At the r²SCAN+rVV10 level, Mo₂SiSe₂S₄ (space group P2₁/c, monoclinic) shows a formation enthalpy of -0.82 eV atom⁻¹.
At the HSE06 level, Sr₂CdAs₂ (strontium cadmium arsenide) (space group Cmc2₁, orthorhombic) shows a calculated min. direct gap of 1.19 eV, a theoretical density of 5.00 g/cm³ and an energy relative to the most stable decomposition products of -72 meV/atom.
According to r²SCAN, vasilite (Pd₁₆S₇) has a maximum phonon energy of 48 meV.
According to r²SCAN+rVV10, Y₄OsBr₄ (yttrium osmium bromide) (space group C2/c, monoclinic) (at 600 K) has a median velocity of phonons carrying heat along the best-conducting direction of 1.6 km s⁻¹ and a median relaxation time τ of the heat carriers in the direction of maximum thermal conductivity of 4.4 ps.
At the r²SCAN level, BaSr₄In intermetallic (space group P4/mmm, tetragonal) shows an atomic volume of 50.1 Å³/atom.
At the optB86b-vdW level, Cd₄SnTe₅ (cadmium tin telluride) (space group I4/mmm, tetragonal) (on the lattice of Ca4SnTe5) shows a DOS near EF (about ±0.2 eV) of 0.400 states/eV per atom.
According to PBEsol, NiPt intermetallic (space group P3m1, trigonal) has a DOS near EF (about ±0.2 eV) of 1.551 states/eV per atom, a spin polarization P close to the Fermi level of -60.68 % and a maximum atom-resolved spin moment of 0.813 μ_B. Experiment gives Ni0.5Pt0.5 (alloy, Fm-3m) an ordered moment of 0.28 μB (for Ni, magnetic diffuse neutron scattering).
According to r²SCAN, the (310) surface of CoZnInGa intermetallic (space group P4₂nm, tetragonal) (no spin) has a surface energy per unit area of 1.26 J m-2.
At the r²SCAN level, Mg2VSbO6 (space group R3) (at 600 K) shows a 100 × F_cubic/F_harmonic at classical thermal displacements of 21, a % of heat-carrying phonon scattering from 4ph processes of 6 and a coherences' conductivity κC as a percentage of total lattice thermal conductivity of 12.
According to vdW-DF-C09, V₂MoSe₂Te₄ (space group P3m1, trigonal) (on the lattice of Nb2MoSe2Te4) has a DOS near EF (about ±0.2 eV) of 0.229 states/eV per atom, a spin polarization P close to the Fermi level of -7.69 % and a maximum atom-resolved spin moment of 1.080 μ_B.
According to r²SCAN+DMFT at 600 K with a fixed double counting, paramagnetic, MoMn₃Ga₂C₂ (molybdenum manganese gallium carbide) (space group P3m1, trigonal) (double counting: fixed, bands: r2scan, kelvin: 600) has a DMFT-calculated electronic gap of the paramagnet of 0.0 eV, a largest persistent on-site moment along one axis in the paramagnetic DMFT solution of 1.74 μ_B and a largest instantaneous local magnetic moment along one axis from DMFT of 2.50 μ_B.
At the PBEsol level, Ba3Mg3Sb2AsH3 (space group R3) shows a lowest ω_opt(Γ) (< 0 if imaginary) of 67.34 cm⁻¹, a mean clamped-ion dielectric constant of 9.217 and a static refractive index n(0) averaged over directions of 3.036.
At the r²SCAN level, NbCuAuZn intermetallic (space group P4mm, tetragonal) shows a plasma frequency of 6.48 eV, a vF,rms of 6.05 ×10⁵ m/s, a λ × ρ0 of 7.88 ×10⁻¹⁶ Ω m², a smallest principal plasma frequency of 4.68 eV, an ωp,max of 7.21 eV and a figure of merit ρλ along the optimal transport axis of 6.38 ×10⁻¹⁶ Ω m².
At the r²SCAN level, Ti₂MoP₂ (titanium molybdenum phosphide) (space group P4/mbm, tetragonal) shows a maximum ρλ over the transport axes of 13.3 ×10⁻¹⁶ Ω m².
At the HSE06 level, Fr2BiCuBr6 (space group Fm-3m) shows a calculated band gap of 1.62 eV.
According to r²SCAN, SrSeF₆ (space group C2/m, monoclinic) has an ε(0) of 18.6.
According to rev-vdW-DF2, SrPtSn₂Si (strontium platinum tin silicide) (space group I4mm, tetragonal) has a lowest ω_opt(Γ) (< 0 if imaginary) of 72.26 cm⁻¹.
At the rev-vdW-DF2 level, TaMoS₂Te₂ (space group P3m1, trigonal) shows a DOS near EF (about ±0.4 eV) of 0.527 states/eV per atom.
At the r²SCAN level, Ru₃RhAl₄ intermetallic (space group I4/mmm, tetragonal) shows a minimum Ru–Al interatomic distance of 2.57 Å and a minimum Rh–Al interatomic distance of 2.58 Å.
According to r²SCAN, Nb₂PtGa intermetallic (space group Pmmm, orthorhombic) has an atomic volume of 16.2 Å³/atom.
At the EAM (force field) level, W2PtPd3 (space group Pmm2) (remark: without LO-TO splitting) shows a highest optical phonon frequency at Γ of 182 cm⁻¹.
According to rev-vdW-DF2, ScF₃ (scandium fluoride) (space group Pm-3m, cubic) has a C33 of 243 GPa, a C44 of 18.6 GPa and a C66 of 18.6 GPa.
According to SevenNet-0 (machine-learned potential), MnAlGe (space group I4mm) has a bulk modulus B of 130 GPa.
According to HSE06, Sr2NiWO6 (space group I4/m) has a maximum absolute local magnetic moment on Ni (atomic-sphere integration) of 1.73 μ_B. Experimentally, Sr2NiWO6 (I4/m) has an ordered moment of 1.9 μB (tetragonal B-site ordered double perovskite, for Ni, 1.5 K, neutron powder diffraction).